{"formula": "Bi5La8Sn", "sg": "I-4, no. 82", "xc": "r2SCAN+rVV10", "energy above the convex hull [meV/atom]": 11, "crystal binding energy relative to isolated atoms [eV atom⁻¹]": 4.67, "DOS at the Fermi level [per eV per atom]": 0.66, "band value of the electronic specific heat coefficient [mJ/(mol K²)]": 21.8, "theoretical density [g/cm3]": 7.91, "energy of formation including the spin-orbit interaction [eV atom⁻¹]": -1.086}
{"formula": "NiAs-type BaO", "lab value": "BaO (Fm-3m): standard entropy 72.07 J/(mol K) (298 K)", "xc": "r²SCAN", "vib. entropy (50 K) [J/(mol K)]": 8.0, "vib. entropy (100 K) [J/(mol K)]": 24.0, "vib. entropy (200 K) [J/(mol K)]": 50.0, "vib. entropy (298 K) [J/(mol K)]": 67.8, "vib. entropy (600 K) [J/(mol K)]": 101.4, "vib. entropy (1000 K) [J/(mol K)]": 126.6}
{"formula": "InLaNi4", "sg": "F-43m, no. 216", "xc": "r²SCAN", "energy above the convex hull [meV/atom]": 45, "crystal binding energy relative to isolated atoms [eV atom⁻¹]": 4.42, "DOS at the Fermi level [per eV per atom]": 0.51, "band value of the electronic specific heat coefficient [mJ/(mol K²)]": 7.20, "theoretical density [g/cm3]": 8.92}
{"formula": "AlN2Ti", "sg": "P4/mmm, no. 123", "xc": "r²SCAN", "molar heat capacity at constant volume at 50 K [J/(mol K)]": 2.4, "molar heat capacity at constant volume at 100 K [J/(mol K)]": 17.6, "molar heat capacity at constant volume at 200 K [J/(mol K)]": 50.4, "molar heat capacity at constant volume at 298 K [J/(mol K)]": 70.4, "molar heat capacity at constant volume at 600 K [J/(mol K)]": 90.8, "molar heat capacity at constant volume at 1000 K [J/(mol K)]": 96.4}
{"formula": "BaCoO5Sr2", "sg": "I4/mcm, no. 140", "xc": "r2SCAN+U", "vib. entropy (50 K) [J/(mol K)]": 20.7, "vib. entropy (100 K) [J/(mol K)]": 73.8, "vib. entropy (200 K) [J/(mol K)]": 170.1, "vib. entropy (298 K) [J/(mol K)]": 242.1, "vib. entropy (600 K) [J/(mol K)]": 384.3, "vib. entropy (1000 K) [J/(mol K)]": 495.9}
{"formula": "ThRu", "sg": "Cmcm", "lab value": "formation enthalpy -121.8 kJ/mol (orthorhombic, 298 K)", "xc": "r²SCAN", "energy above the convex hull [meV/atom]": 0.0, "crystal binding energy relative to isolated atoms [eV atom⁻¹]": 6.66, "DOS at the Fermi level [per eV per atom]": 0.60, "band value of the electronic specific heat coefficient [mJ/(mol K²)]": 2.84, "theoretical density [g/cm3]": 12.4, "energy of formation including the spin-orbit interaction [eV atom⁻¹]": -0.557}
{"formula": "BaF4Pd", "sg": "I4/mcm, no. 140", "xc": "r²SCAN", "molar heat capacity at constant volume at 50 K [J/(mol K)]": 39.6, "molar heat capacity at constant volume at 100 K [J/(mol K)]": 78.0, "molar heat capacity at constant volume at 200 K [J/(mol K)]": 116.4, "molar heat capacity at constant volume at 298 K [J/(mol K)]": 131.4, "molar heat capacity at constant volume at 600 K [J/(mol K)]": 144.6, "molar heat capacity at constant volume at 1000 K [J/(mol K)]": 147.6}
{"formula": "CaNiSi", "sg": "P21/c, no. 14", "xc": "r²SCAN", "energy above the convex hull [meV/atom]": 0.0, "crystal binding energy relative to isolated atoms [eV atom⁻¹]": 4.40, "DOS at the Fermi level [per eV per atom]": 0.29, "band value of the electronic specific heat coefficient [mJ/(mol K²)]": 2.07, "theoretical density [g/cm3]": 3.79}
{"formula": "rhabdophane-type NdO4P", "lab value": "NdO4P (P21/c): heat capacity 104.8 J/(mol K) (298 K, calorimetry)", "xc": "r²SCAN", "molar heat capacity at constant volume at 50 K [J/(mol K)]": 18.0, "molar heat capacity at constant volume at 100 K [J/(mol K)]": 46.2, "molar heat capacity at constant volume at 200 K [J/(mol K)]": 80.4, "molar heat capacity at constant volume at 298 K [J/(mol K)]": 100.8, "molar heat capacity at constant volume at 600 K [J/(mol K)]": 130.2, "molar heat capacity at constant volume at 1000 K [J/(mol K)]": 141.6}
{"formula": "Ge3IrY4", "sg": "Pmm2, no. 25", "xc": "r²SCAN", "energy above the convex hull [meV/atom]": 64, "crystal binding energy relative to isolated atoms [eV atom⁻¹]": 5.35, "DOS at the Fermi level [per eV per atom]": 0.62, "band value of the electronic specific heat coefficient [mJ/(mol K²)]": 11.76, "theoretical density [g/cm3]": 7.05, "energy of formation including the spin-orbit interaction [eV atom⁻¹]": -0.940}
{"formula": "CuZnSn", "sg": "F-43m", "xc": "r²SCAN", "energy above the convex hull [meV/atom]": 69, "crystal binding energy relative to isolated atoms [eV atom⁻¹]": 2.88, "DOS at the Fermi level [per eV per atom]": 0.30, "band value of the electronic specific heat coefficient [mJ/(mol K²)]": 2.10, "theoretical density [g/cm3]": 7.61, "energy of formation including the spin-orbit interaction [eV atom⁻¹]": -0.003}
{"formula": "IrTaTi2", "sg": "P4/mmm, no. 123", "xc": "PBEsol+DMFT", "electronic heat capacity coefficient [mJ/(mol K²)]": 10.208}